Computed values

With r²SCAN, we obtain for SrCd₄Ge₃ (space group P4/mmm, no. 123) a highest vibration at Γ, without the longitudinal shift of 225 cm⁻¹, a lowest optical vibration of 30 cm⁻¹ and a frequency of Sr in step with its own copies of 80 cm⁻¹.

With r²SCAN, we obtain for Ba₂PbHfO₆ (space group R3̄, no. 148) a highest vibration at Γ, without the longitudinal shift of 745 cm⁻¹, a strongest Raman line between 700 and 1400 cm⁻¹ of 745 cm⁻¹, a scattering efficiency of the strongest Raman line between 700 and 1400 cm⁻¹ of 927.0 10⁻⁹ per cm and steradian, a scattering efficiency of all the Raman lines between 700 and 1400 cm⁻¹, longitudinal ones aside of 927.0 10⁻⁹ per cm and steradian and a share of the strongest Raman line between 700 and 1400 cm⁻¹ in the spectrum's area of 74 %.

Calculations on SrRhTl₃ (space group I4mm, no. 107) with r²SCAN yield a highest vibration at Γ, without the longitudinal shift of 191 cm⁻¹, a lowest optical vibration of 37 cm⁻¹ and a frequency of Sr in step with its own copies of 78 cm⁻¹.

Calculations on La₃AcO₄F₄ (space group R3m, no. 160) with r²SCAN yield a highest vibration at Γ, without the longitudinal shift of 525 cm⁻¹, a strongest Raman line between 120 and 400 cm⁻¹ of 361 cm⁻¹, a scattering efficiency of the strongest Raman line between 120 and 400 cm⁻¹ of 91.4 10⁻⁹ per cm and steradian, a scattering efficiency of all the Raman lines between 120 and 400 cm⁻¹, longitudinal ones aside of 298.9 10⁻⁹ per cm and steradian and a share of the strongest Raman line between 120 and 400 cm⁻¹ in the spectrum's area of 25 %.

With r²SCAN, we obtain for Ta2MoH2 (space group Imm2) a highest vibration at Γ, without the longitudinal shift of 1512 cm⁻¹, a lowest optical vibration of 120 cm⁻¹ and a frequency of H in step with its own copies of 1305 cm⁻¹.

Calculations on GdNiH3 (space group Cmcm) with r²SCAN yield a highest vibration at Γ, without the longitudinal shift of 1444 cm⁻¹, a lowest optical vibration of 103 cm⁻¹ and a frequency of H in step with its own copies of 1072 cm⁻¹.

With r²SCAN, we obtain for LaTi2O5F (space group Cm) a highest vibration at Γ, without the longitudinal shift of 751 cm⁻¹, a strongest Raman line between 120 and 400 cm⁻¹ of 127 cm⁻¹, a scattering efficiency of the strongest Raman line between 120 and 400 cm⁻¹ of 2040.3 10⁻⁹ per cm and steradian, a scattering efficiency of all the Raman lines between 120 and 400 cm⁻¹, longitudinal ones aside of 2780.1 10⁻⁹ per cm and steradian and a share of the strongest Raman line between 120 and 400 cm⁻¹ in the spectrum's area of 56 %.

With r²SCAN, we obtain for Li₂BaZn₂ (space group R3̄m, no. 166) a highest vibration at Γ, without the longitudinal shift of 376 cm⁻¹, a lowest optical vibration of 20 cm⁻¹ and a frequency of Ba in step with its own copies of 50 cm⁻¹.

Calculations on CsMgBr₃ (space group P6₃/mmc, no. 194) with r2SCAN+rVV10 yield a highest vibration at Γ, without the longitudinal shift of 335 cm⁻¹, a strongest Raman line between 120 and 400 cm⁻¹ of 160 cm⁻¹, a scattering efficiency of the strongest Raman line between 120 and 400 cm⁻¹ of 102.2 10⁻⁹ per cm and steradian, a scattering efficiency of all the Raman lines between 120 and 400 cm⁻¹, longitudinal ones aside of 102.2 10⁻⁹ per cm and steradian and a share of the strongest Raman line between 120 and 400 cm⁻¹ in the spectrum's area of 66 %.

Calculations on CaScB₄C₂ (space group Immm, no. 71) with r²SCAN yield a highest vibration at Γ, without the longitudinal shift of 1415 cm⁻¹, a lowest optical vibration of 99 cm⁻¹ and a root-mean-square frequency of the vibrations of 604 cm⁻¹.

Calculations on Cs₂TlInCl₆ (space group P2₁/c, no. 14) with r2SCAN+rVV10 yield a highest vibration at Γ, without the longitudinal shift of 282 cm⁻¹, a strongest Raman line between 120 and 400 cm⁻¹ of 282 cm⁻¹, a scattering efficiency of the strongest Raman line between 120 and 400 cm⁻¹ of 726.4 10⁻⁹ per cm and steradian, a scattering efficiency of all the Raman lines between 120 and 400 cm⁻¹, longitudinal ones aside of 1060.9 10⁻⁹ per cm and steradian and a share of the strongest Raman line between 120 and 400 cm⁻¹ in the spectrum's area of 61 %.

With r²SCAN, we obtain for B8 BaO a highest vibration at Γ, without the longitudinal shift of 392 cm⁻¹. In the lab, BaO (Fm-3m) shows a highest zone-centre phonon of 146 cm⁻¹ (infrared TO mode).

Calculations on KC₈ (space group Fmmm, no. 69) with r²SCAN yield a highest vibration at Γ, without the longitudinal shift of 1368 cm⁻¹, a lowest optical vibration of 74 cm⁻¹ and a root-mean-square frequency of the vibrations of 921 cm⁻¹. Experiment gives KC8 (Fddd) a highest zone-centre phonon of 1522 cm⁻¹ (Raman).

With r2SCAN+rVV10, we obtain for KBa₂NPo (space group P4/mmm, no. 123) a highest vibration at Γ, without the longitudinal shift of 237 cm⁻¹.

Calculations on RbScW₂O₈ (space group P3̄m1, no. 164) with r²SCAN yield a highest vibration at Γ, without the longitudinal shift of 1017 cm⁻¹, a strongest Raman line between 120 and 400 cm⁻¹ of 345 cm⁻¹, a scattering efficiency of the strongest Raman line between 120 and 400 cm⁻¹ of 108.1 10⁻⁹ per cm and steradian, a scattering efficiency of all the Raman lines between 120 and 400 cm⁻¹, longitudinal ones aside of 141.3 10⁻⁹ per cm and steradian and a share of the strongest Raman line between 120 and 400 cm⁻¹ in the spectrum's area of 21 %.

Calculations on Ti₃NiH₄ (space group P4/mmm, no. 123) with r²SCAN yield a highest vibration at Γ, without the longitudinal shift of 1380 cm⁻¹, a lowest optical vibration of 134 cm⁻¹ and a frequency of H in step with its own copies of 1254 cm⁻¹.

With r²SCAN, we obtain for monoclinic InNbO₄ a highest vibration at Γ, without the longitudinal shift of 807 cm⁻¹, a strongest Raman line between 120 and 400 cm⁻¹ of 349 cm⁻¹, a scattering efficiency of the strongest Raman line between 120 and 400 cm⁻¹ of 147.0 10⁻⁹ per cm and steradian, a scattering efficiency of all the Raman lines between 120 and 400 cm⁻¹, longitudinal ones aside of 628.8 10⁻⁹ per cm and steradian and a share of the strongest Raman line between 120 and 400 cm⁻¹ in the spectrum's area of 12 %. Measurements on it find a highest zone-centre phonon of 817 cm⁻¹ (powder, Raman spectroscopy).

Calculations on YIr₅ (space group P6/mmm, no. 191) with r²SCAN yield a highest vibration at Γ, without the longitudinal shift of 213 cm⁻¹ and a lowest optical vibration of -49 cm⁻¹.

Calculations on Li₂Ca₂(CO₃)₃ (space group R3, no. 146) with r²SCAN yield a highest vibration at Γ, without the longitudinal shift of 1446 cm⁻¹, a frequency of the strongest infrared line of 1421 cm⁻¹, a share of the strongest infrared line in the strength of all of 61 %, a strength of the strongest infrared line of 6858 km/mol per formula unit and a strength per volume of all the infrared lines of 62.73 km/mol per Å³.

With r²SCAN, we obtain for NaB6 (space group Pm-3m) a highest vibration at Γ, without the longitudinal shift of 1316 cm⁻¹, a lowest optical vibration of 140 cm⁻¹ and a frequency of Na in step with its own copies of 120 cm⁻¹.

Calculations on KNaB₂O₄ (space group R3̄, no. 148) with r²SCAN yield a highest vibration at Γ, without the longitudinal shift of 1571 cm⁻¹, a frequency of the strongest infrared line of 1446 cm⁻¹, a share of the strongest infrared line in the strength of all of 42 %, a strength of the strongest infrared line of 1989 km/mol per formula unit and a strength per volume of all the infrared lines of 46.78 km/mol per Å³.

Calculations on Hg₂SO₄ (space group P2/c, no. 13) with r2SCAN+rVV10 yield a highest vibration at Γ, without the longitudinal shift of 1184 cm⁻¹, a strongest Raman line between 120 and 400 cm⁻¹ of 148 cm⁻¹, a scattering efficiency of the strongest Raman line between 120 and 400 cm⁻¹ of 323.9 10⁻⁹ per cm and steradian, a scattering efficiency of all the Raman lines between 120 and 400 cm⁻¹, longitudinal ones aside of 693.1 10⁻⁹ per cm and steradian and a share of the strongest Raman line between 120 and 400 cm⁻¹ in the spectrum's area of 27 %.

With r2SCAN+rVV10, we obtain for BeS (space group P6₃mc, no. 186) a highest vibration at Γ, without the longitudinal shift of 654 cm⁻¹, a frequency of the strongest infrared line of 571 cm⁻¹, a share of the strongest infrared line in the strength of all of 65 %, a strength of the strongest infrared line of 732 km/mol per formula unit and a strength per volume of all the infrared lines of 39.36 km/mol per Å³.

With r²SCAN, we obtain for CsF₃ (space group R3̄m, no. 166) a highest vibration at Γ, without the longitudinal shift of 458 cm⁻¹, a strongest Raman line between 120 and 400 cm⁻¹ of 151 cm⁻¹, a scattering efficiency of the strongest Raman line between 120 and 400 cm⁻¹ of 449.9 10⁻⁹ per cm and steradian, a scattering efficiency of all the Raman lines between 120 and 400 cm⁻¹, longitudinal ones aside of 449.9 10⁻⁹ per cm and steradian and a share of the strongest Raman line between 120 and 400 cm⁻¹ in the spectrum's area of 24 %.

With r2SCAN+rVV10, we obtain for YAgMgCl₆ (space group P312, no. 149) a highest vibration at Γ, without the longitudinal shift of 292 cm⁻¹, a strongest Raman line between 120 and 400 cm⁻¹ of 264 cm⁻¹, a scattering efficiency of the strongest Raman line between 120 and 400 cm⁻¹ of 73.7 10⁻⁹ per cm and steradian, a scattering efficiency of all the Raman lines between 120 and 400 cm⁻¹, longitudinal ones aside of 172.4 10⁻⁹ per cm and steradian and a share of the strongest Raman line between 120 and 400 cm⁻¹ in the spectrum's area of 35 %.

Calculations on MgGa2S4 (space group I-42m) with r2SCAN+rVV10 yield a highest vibration at Γ, without the longitudinal shift of 366 cm⁻¹, a frequency of the strongest Raman line of 227 cm⁻¹, a scattering efficiency of the strongest Raman line above 50 cm⁻¹ of 759.5 10⁻⁹ per cm and steradian, a scattering efficiency of all the Raman lines above 50 cm⁻¹, longitudinal ones aside of 1425.9 10⁻⁹ per cm and steradian and a share of the strongest Raman line in the area of all above 50 cm⁻¹, longitudinal ones aside of 53 %.

Calculations on K₂IrH₆ (space group Fm3̄m, no. 225) with r²SCAN yield a highest vibration at Γ, without the longitudinal shift of 2064 cm⁻¹ and a lowest optical vibration of -530 cm⁻¹.

With r²SCAN, we obtain for Li₂VP₂ (space group P3̄m1, no. 164) a highest vibration at Γ, without the longitudinal shift of 459 cm⁻¹, a lowest optical vibration of 160 cm⁻¹ and a root-mean-square frequency of the vibrations of 305 cm⁻¹.

Calculations on Li2MoO3(TeO3) (space group R3) with r2SCAN+rVV10 yield a highest vibration at Γ, without the longitudinal shift of 887 cm⁻¹, a scattering efficiency of the strongest Raman line between 120 and 400 cm⁻¹ of 930.1 10⁻⁹ per cm and steradian, a scattering efficiency of all the Raman lines between 120 and 400 cm⁻¹, longitudinal ones aside of 2925.1 10⁻⁹ per cm and steradian and a share of the strongest Raman line between 120 and 400 cm⁻¹ in the spectrum's area of 15 %.

With r²SCAN, we obtain for CaAl₂Si₂ (space group P3̄m1, no. 164) a highest vibration at Γ, without the longitudinal shift of 383 cm⁻¹, a lowest optical vibration of 127 cm⁻¹ and a frequency of Ca in step with its own copies of 163 cm⁻¹.

With r2SCAN+rVV10, we obtain for Cs₂LiScI₆ (space group P3̄m1, no. 164) a highest vibration at Γ, without the longitudinal shift of 302 cm⁻¹, a strongest Raman line between 120 and 400 cm⁻¹ of 128 cm⁻¹, a scattering efficiency of the strongest Raman line between 120 and 400 cm⁻¹ of 471.9 10⁻⁹ per cm and steradian, a scattering efficiency of all the Raman lines between 120 and 400 cm⁻¹, longitudinal ones aside of 471.9 10⁻⁹ per cm and steradian and a share of the strongest Raman line between 120 and 400 cm⁻¹ in the spectrum's area of 40 %.

With r²SCAN, we obtain for KIO₃ (space group I23, no. 197) a highest vibration at Γ, without the longitudinal shift of 800 cm⁻¹.